First-principles data

[r²SCAN] CdF6Se in R-3: calculated minimum direct energy gap = 4.31 eV
[r²SCAN+U] CuB2O4 in I-42d: calculated minimum direct energy gap = 2.07 eV; vs measured: band gap = 4.0 eV (tetragonal, single crystal, optical absorption)
[HSEsol] cubic BAs in F-43m: calculated minimum direct energy gap = 4.11 eV, theoretical density = 5.32 g/cm^3, energy above the lowest-energy combination of other phases = -9 meV per atom; vs measured: smallest direct gap = 4.12 eV (zinc blende, 300 K, spectroscopic ellipsometry), density = 5.22 g/cm³ (zincblende, 300 K)
[HSE] RbF2 in I4/mmm: calculated minimum direct energy gap = 4.40 eV
[r²SCAN+rVV10] C7H11CuI2N2 in C2/m: calculated minimum direct energy gap = 1.56 eV, calculated SOC-corrected band gap = 1.51 eV
[HSE] LaTaON2 (lanthanum tantalum oxynitride) in P1: calculated minimum direct energy gap = 2.27 eV, calculated SOC-corrected band gap = 2.24 eV, calculated direct band gap with SOC = 2.24 eV; vs measured: LaTaON2 (alloy, Imma): band gap = 2.0 eV (optical measurement); LaTaON2 (phase not stated): optical gap = 2.0 eV (powder, diffuse reflectance onset)
[HSE] Ru3Si2Ta2 in R3m: calculated minimum direct energy gap = 1.69 eV, calculated SOC-corrected band gap = 0.86 eV, calculated direct band gap with SOC = 1.57 eV
[r²SCAN] DyNa2S4Y in P2/m (remark: 4f levels left out): calculated minimum direct energy gap = 2.68 eV
[HSE] BrLaTl in P-3m1: calculated minimum direct energy gap = 1.36 eV, calculated SOC-corrected band gap = 0.45 eV, calculated direct band gap with SOC = 0.97 eV
[HSE] MgO3Pt in R-3: calculated minimum direct energy gap = 3.95 eV
[HSE] Ag3AuSe2 in R32: calculated minimum direct energy gap = 1.19 eV, calculated SOC-corrected band gap = 0.53 eV, calculated direct band gap with SOC = 1.16 eV; vs measured: Ag3AuSe2 (I4132): band gap = 0.9 eV (powder, diffuse reflectance)
[HSE] F5LuPb in C2/c: calculated minimum direct energy gap = 6.75 eV, calculated SOC-corrected band gap = 6.02 eV, calculated direct band gap with SOC = 6.25 eV
[HSE] F8InZn2 in P-1: calculated minimum direct energy gap = 0.73 eV
[HSE] Cr3Nb9S16 in P21: calculated minimum direct energy gap = 0.49 eV
[r²SCANh] AlInO4Zn in Cmcm: calculated minimum direct energy gap = 3.34 eV, calculated SOC-corrected band gap = 3.17 eV, theoretical density = 5.63 g/cm^3, energy above the lowest-energy combination of other phases = 93 meV per atom
[r²SCAN] Al2Cr3NiS8 in R3m: calculated minimum direct energy gap = 0.68 eV
[HSE] ordered NaTa0.5Nb0.5O2 in P-6m2: calculated minimum direct energy gap = 2.18 eV, calculated SOC-corrected band gap = 2.02 eV
[HSE] Li2Sr4MgZn3Ga2N8 in P1: calculated minimum direct energy gap = 2.45 eV, calculated SOC-corrected band gap = 2.44 eV
[HSE] Na2Po2Zn in Ibam: calculated minimum direct energy gap = 1.58 eV, calculated SOC-corrected band gap = 0.77 eV, calculated direct band gap with SOC = 0.77 eV
[HSE] rock salt radium sulphide: calculated minimum direct energy gap = 3.31 eV, calculated SOC-corrected band gap = 3.10 eV, calculated direct band gap with SOC = 3.10 eV
[HSE] C2H10N2O12S4Zn3 in C2/c: calculated minimum direct energy gap = 6.33 eV, calculated SOC-corrected band gap = 6.32 eV
[r²SCAN+rVV10] In3SBr7 in P3m1: calculated minimum direct energy gap = 2.71 eV
[HSE] BeF4RbTl in P21/m: calculated minimum direct energy gap = 6.14 eV, calculated SOC-corrected band gap = 5.92 eV, calculated direct band gap with SOC = 5.94 eV
[HSE] Sr2NpO5(OH) in P1: calculated minimum direct energy gap = 3.11 eV, calculated SOC-corrected band gap = 2.73 eV, calculated direct band gap with SOC = 2.78 eV
[HSE] FrNa2NbSe4 in I-42m: calculated minimum direct energy gap = 2.56 eV, calculated SOC-corrected band gap = 2.48 eV, calculated direct band gap with SOC = 2.48 eV
[HSE] 4H-AlN in P63mc: calculated minimum direct energy gap = 5.57 eV; vs measured: AlN (4H, P63mc): band gap = 5.9 eV (film, 298 K, approximate value, epitaxial layer on 4H-SiC, reflectance spectra)
[HSE] Ba2MnO6Pu in Fm-3m: calculated minimum direct energy gap = 0.85 eV
[HSE] AuPb4Rb3 in Pmmn: calculated minimum direct energy gap = 0.86 eV, calculated SOC-corrected band gap = 0.72 eV
[HSE] Gd3PS3 in Pm-3m: calculated minimum direct energy gap = 1.08 eV